First-principles data

Calculations on InZn$_{3}$Zr$_{4}$ (P4/mmm) with r2SCAN yield a bulk modulus of 109 GPa. Calculations on Nb$_{2}$TaTi$_{4}$ (P$\bar{1}$) with r2SCAN yield a bulk modulus of 137 GPa. Calculations on Bi$_{4}$Ga$_{5}$InNP (Pmm2) with PBEsol yield a bulk modulus of 53 GPa. With r2SCAN, we obtain for Sr5Au2O8 (I4/mmm) a bulk modulus of 102 GPa. With PET-OMat-S (machine-learned potential), we obtain for Ca$_{4}$NPd$_{2}$ (I4/mmm) a bulk modulus of 49 GPa. Calculations on AsLaRh$_{3}$ (I4mm) with r2SCAN yield a bulk modulus of 154 GPa. Calculations on monoclinic Ga$_{2}$S$_{3}$ (Cc) with r2SCAN yield a bulk modulus of 39 GPa. As measured, it has a bulk modulus of 49 GPa (powder, high-pressure X-ray diffraction data of Lai et al.). With r2SCAN, we obtain for Y4Ru2CuZn (R-3m) a bulk modulus of 95 GPa. Calculations on Fe$_{2}$O$_{12}$Se$_{3}$ (P2$_{1}$/c) with r²SCAN+U yield a bulk modulus of 52 GPa. Calculations on B$_{2}$Ni$_{2}$Sm (C2/c) with r2SCAN yield a bulk modulus of 169 GPa. Calculations on Au$_{3}$Sn$_{4}$ (C2/m) with r2SCAN yield a bulk modulus of 80 GPa. With r2SCAN, we obtain for C$_{2}$STi$_{4}$Zn (P$\bar{6}$m2) a bulk modulus of 150 GPa.